DFT results

C12H18 (P-1, triclinic) by r2SCAN+rVV10 -> formation energy per atom -0.13 eV per atom
L12 Pt3Pb (Pm-3m) by DFT-LDA -> volume 16.4 Å3/atom [experiment: volume 16.71 Å³/atom (diffraction)]
Sc2MgPd (P4/mmm) by r2SCAN meta-GGA -> imaginary part of the interband dielectric function at 3 eV 7.5, imaginary part of the interband dielectric function at 5 eV 8.6
CoIr2 (Cm, monoclinic) by r2SCAN meta-GGA -> minimum Co–Ir interatomic distance 2.57 Å, shortest Ir–Ir distance 2.62 Å
PbTiO3 (P2_1/m, monoclinic) by r2SCAN + spin-orbit coupling -> SOC-induced valence-band spin splitting 0.00 meV, spin-splitting coefficient αVB 0.00 eV Å, conduction-band spin splitting Δc 0.00 meV, conduction-band spin-splitting coefficient α 0.00 eV Å
Mg2SeS (P3m1), (11-20) surface, ending in Mg2SeS over Mg2SeS by r2SCAN meta-GGA -> surface formation energy 0.55 J/m²
Ti4Ge2SnPb (P2/m, monoclinic) by MACE-MPA-0 (machine-learned potential) -> G_VRH 20.55 GPa, VRH-averaged elastic modulus E 57.08 GPa, Hill-averaged Poisson ratio 0.389, vL (polycrystal) 3.969 km s⁻¹, shear sound speed (polycrystalline) 1.694 km s⁻¹, ΘD (elastic) 212.9 K
Cu2Sb (P4/nmm, tetragonal) by PBEsol + spin-orbit coupling -> intraband plasma frequency Ωp 6.4 eV, rms Fermi velocity 0.92 ×10⁶ m/s, density of states at the Fermi level for both spins 0.29 per eV per atom, λe-ph 0.32, λtr 0.34, phonon energy ħω where cumulative λtr(ω) reaches λtr/2 12 meV
Na4Ca2SnP4 (Cc, monoclinic) by r2SCAN+rVV10 -> energy above hull (E_hull) 0.0 meV/atom, cohesion energy 3.19 eV per atom, crystallographic density Dx 2.58 g/cc, formation energy with SOC -0.767 eV per atom
PbAs2O6 (P-31m) by r2SCAN meta-GGA -> volume 12.7 Å3/atom
PuGe2 (I4_1/amd, tetragonal) by r2SCAN meta-GGA -> DOS(EF) (with SOC) 0.87 per eV per atom
BaSrNF (R3m, rhombohedral), electrons by HSE06 + spin-orbit coupling -> maximum PF/τ at room temperature with a Seebeck coefficient of at least 100 μV/K in magnitude 9.0 ×10¹⁰ W/(m K² s)
CaMgIn4S8 (R3m, rhombohedral) by HSE06 hybrid DFT -> calculated Eg (direct) 1.52 eV, calculated SOC-corrected band gap 1.52 eV
ZnIn6Al2SnN10 (P1) by r2SCAN meta-GGA -> elastic shear modulus 70 GPa, modulus of elasticity in tension 183 GPa
CrVO3 (P1) by r2SCAN+U -> energy above hull (E_hull) 9 meV/atom, crystallographic density Dx 5.05 g/cc
DyPt2Si2 (I4/mmm, tetragonal) by r2SCAN meta-GGA -> real relative permittivity (n² − k²) at 633 nm -3.1, ε″(633 nm) 12